orthorhombic Cu3Ba2O5 (Cmmm) was studied in DFT (r2SCAN), where its isochoric specific heat at 298 K equals 0.393 J/(g K).

rock salt manganese monoxide was studied in r2SCAN+rVV10, where its calculated band gap equals 1.7 eV. As measured, it has a band gap of 4.1 eV (powder, O K-edge x-ray emission and absorption).

Within DFT (r2SCAN), a (015) slab of orthorhombic Cu2IBr3 (Imm2) is found to have a surface energy of 0.1 J/m2.

Within r2SCAN+rVV10 and r2SCAN, ZnInGaSe3S (P1) is found to have a largest shear thickness coupling k2 of 1.7 %, a largest clamped film e31f of 0.24 C/m² and a largest harvesting figure of 0.66 GPa.

rhombohedral magnesium silicofluoride (MgSiF6) (R-3) (300 K) was studied in DFT (r2SCAN), where its frequency below which heat is carried in 100 nm grains (50%) equals 93 cm-1 and its frequency below which heat is carried in 100 nm grains (90%) equals 327 cm-1.

Within HSE06+SOC, holes in the valence band of monoclinic SnMgLa2O6 (P2_1/c) is found to have a Seebeck coefficient at 900 K (doping 1e+18 per cm³) of 815 μV/K, a Seebeck coefficient at 900 K (doping 1e+19 per cm³) of 617 μV/K, a Seebeck coefficient at 900 K (doping 1e+20 per cm³) of 420 μV/K and a Seebeck coefficient at 900 K (doping 1e+21 per cm³) of 235 μV/K.

monoclinic potassium azidotetrazolate (KCN7) (P2_1/c) was studied in DFT (r2SCAN), where its strongest infrared line equals 2253 cm-1, its strongest infrared line's intensity equals 819 km/mol, its total infrared intensity equals 1813 km/mol and its highest polar longitudinal frequency equals 2276 cm-1.

monoclinic Ti2CeO6 (C2/c) was studied in DFT (r2SCAN), where its rms displacement along one axis at 0 K (Ce) equals 0.034 Å, its rms displacement along one axis at 0 K (Ti) equals 0.041 Å and its rms displacement along one axis at 0 K (O) equals 0.057 Å.

Within DFT (r2SCAN), triclinic AuPbO2 (P-1) is found to have a lattice thermal conductivity along a at 300 K by the Boltzmann equation in r2SCAN of 2.07 W/(m K), a lattice thermal conductivity along b at 300 K by the Boltzmann equation in r2SCAN of 2.67 W/(m K), a lattice thermal conductivity along c at 300 K by the Boltzmann equation in r2SCAN of 3.48 W/(m K), a free path beyond which half of the heat is carried at 300 K by the Boltzmann equation in r2SCAN of 12.0 nm, a mean lattice thermal conductivity with one isotope of each element at 300 K by the Boltzmann equation in r2SCAN of 2.72 W/(m K) and a share of the heat-carrying phonons' scattering that is by four-phonon collisions at 300 K by the Boltzmann equation in r2SCAN of 11.7 %.

Within HSE12, Ni2AuSn2 (P3m1) is found to have a bulk modulus of 135 GPa.

Within DFT (r2SCAN), monoclinic AlZn5Au6 (C2/m) is found to have an interband ε2 (3 eV) of 9.3 and an interband ε2 (5 eV) of 3.3.

Within DFT (r2SCAN), the (001) surface of BiScO4 (P2/c) (ending in half a plane of O over half a plane of O and BiSc, from the bulk band edges) is found to have a surface electron affinity of 5.9 eV.

Within DFT (r2SCAN), hexagonal Ga3AuPd2Mg3 (P-62m) is found to have a field gradient Vzz (Mg) of -0.76 ×10²¹ V/m², a field gradient's asymmetry (Mg) of 0.08, a quadrupole coupling size (Mg) of 3.66 MHz, a highest NQR line (Mg) of 1.10 MHz, a field gradient Vzz (Pd) of 2.61 ×10²¹ V/m² and a field gradient's asymmetry (Pd) of 0.00.

Tl2SnSe5 (I4/mcm) was studied in r2SCAN+rVV10, where its volume equals 27 Å³/atom.

orthorhombic Pd2Ta (Immm) was studied in r2SCAN+rVV10+SOC, where its density of states within about 0.2 eV of the Fermi level equals 0.553 states/eV per atom and its mean Fermi velocity equals 5.265 10⁵ m/s.

Within WC, rhombohedral Ba2KO6Br (R-3) (remark: doubtful) is found to have a hole mass (harmonic mean over directions) of 4.176 m_e.

Within r2SCAN+rVV10 with HSE06 band edges, P substituting for S in orthorhombic CuKS (Pnma) is found to have a transition level above valence band (0/-1) of 1.67 eV and a transition level below conduction band (0/-1) of 1.27 eV.

A (100) slab of orthorhombic Ti2Mg2BaO7 (Imm2) (outermost layer Ti2Mg2BaO7, subsurface Ti2Mg2BaO7, from the bulk band edges) was studied in DFT (r2SCAN), where its surface electron affinity equals 2.4 eV.

monoclinic V2ZrSe4 (Cm) (300 K) was studied in DFT (r2SCAN), where its cubic forces at classical thermal displacements percent of harmonic equals 18, its four phonon percent of heat carrying phonons scattering equals 3 and its tunnelling percent of conductivity equals 2.

Within r2SCAN+rVV10, tetragonal Al2TeSe2 (I4_1md) is found to have a shear modulus of 20.2 GPa, a Young's modulus of 49.0 GPa, a Poisson ratio of 0.21, a density of 4.00 g/cm³, a hydrostatic bulk modulus of 28.1 GPa and a universal anisotropy index of 0.29.

LiB6C (Amm2) was studied in DFT (r2SCAN), where its largest longitudinal e equals 0.29 C/m², its largest longitudinal d equals 0.9 pC/N, its largest shear d equals 1.9 pC/N, its size of hydrostatic d equals 0.2 pC/N, its largest longitudinal g equals 14.2 mV m/N and its largest thickness coupling k2 equals 0.3 %.

monoclinic Sn4Se5S3 (Cm) was studied in hybrid DFT (HSE06), where its calculated band gap equals 1.2 eV.

Within DFT (r2SCAN), a (332) slab of tetragonal GaHf2 (I4/mcm) is found to have a work function of 4.2 eV.

Within r2SCAN+U, MnSO3 (P21/c) is found to have a formation energy of -1.7 eV/atom.